First-principles data

Compound	Space group	System	observed	Functional	Remark	Result
TiSeS	P21/m	-	-	HSE06	-	theoretical E_gap 0.14 eV
ordered K0.25Na0.5Li0.25H	Cmcm, orthorhombic	-	-	HSE06	-	theoretical min. direct gap 5.10 eV; theoretical SOC-corrected band gap 4.80 eV
Cs2 K1 O14 Si4 U2	P2/m, monoclinic	-	-	r2SCAN+U	-	convex hull distance ΔE_hull 0.0 meV/atom; crystallographic density D_x 4.86 g cm⁻³
SrSiO3	P-1	C on O's site, site 2i at 0.44 0.69 0.86	-	r2SCAN with HSE06 band edges	-	(4+/3+) charge transition level below the CBM 5.78 eV; (3+/2+) charge transition level above the VBM 0.74 eV; (3+/2+) charge transition level below the CBM 5.45 eV; (2+/1+) charge transition level above the VBM 1.24 eV; (2+/1+) charge transition level below the CBM 4.95 eV
La1 Sn1 Te3	P-31m, trigonal	-	-	r2SCAN+D3(BJ)	-	electron effective mass m* 0.58 mₑ
ordered GeAs0.5P0.5	I41md, tetragonal	-	-	LDA	-	average volume per atom 18.3 Å3/atom
Al5AsSb4	R3m	-2.4% biaxial strain in the (0001) plane, other dimensions held	-	HSE06	-	theoretical E_gap 1.22 eV
Bi2SiO5(100)/K2HgO2(001) stack	-	-	-	r2SCAN+rVV10	-	work of separation 0.46 J m-2; shortest interatomic distance across the interface 2.64 Å
ordered MgSe0.8S0.2	Immm, orthorhombic	(105) facet, Mg5Se4S termination above Mg5Se4S	-	r²SCAN	-	empty surface state depth below E_C 0.12 eV; tensile surface stress τ averaged over in-plane directions 1.5 N/m
CoNiSn	P63/mmc	elements: metals	-	r²SCAN	-	ΔE for the lowest-energy site swap of two unlike atoms 0.54 eV
Ce1 Ga1 Pd2	Pnma, orthorhombic	-	-	r²SCAN	-	highest spin moment in any atom-centred sphere 0.93 μB; energy of the lowest competing magnetic order relative to the lowest altermagnetic order -6.2 meV per magnetic atom
Ca3YZr2N6	C2/m	-	-	r²SCAN	metallic, and in good metals electrons carry most of the heat	ratio of bulk to shear moduli (K/G) 1.54; longitudinal sound velocity 7.81 km/s; shear wave velocity 4.61 km/s; v_m 5.11 km/s; Debye temperature T_D 633 K; κ_L,min 1.6 W/(m·K)
wurtzite GaN	P63mc, hexagonal	-	GaN (P63mc): quadrupole coupling = 0.0241 MHz (for N, for ¹⁴N, at 296 K, on a film)	r²SCAN	-	magnitude of the N quadrupole coupling constant 0.040 MHz; highest ν_NQR(N) 0.030 MHz
TaB2(0001)/K2SiF6(111) Schottky contact	-	-	-	r2SCAN+rVV10 with HSE06 band edges	this method failed a lab check: a barrier's change between two metals on one substrate	electron barrier height 6.54 eV; hole barrier height 3.66 eV
O12 Sb1 Y6	R-3, rhombohedral	-	-	r²SCAN	-	crystallographic density D_x 5.46 g cm⁻³
B2 C17 N5	Cm, monoclinic	-	-	r2SCAN+rVV10	-	crystallographic density D_x 2.35 g cm⁻³; E_hull (compound itself excluded from the hull) 106 meV/atom; atomization energy per atom 7.12 eV/atom; Fermi-level density of states 0.02 per eV per atom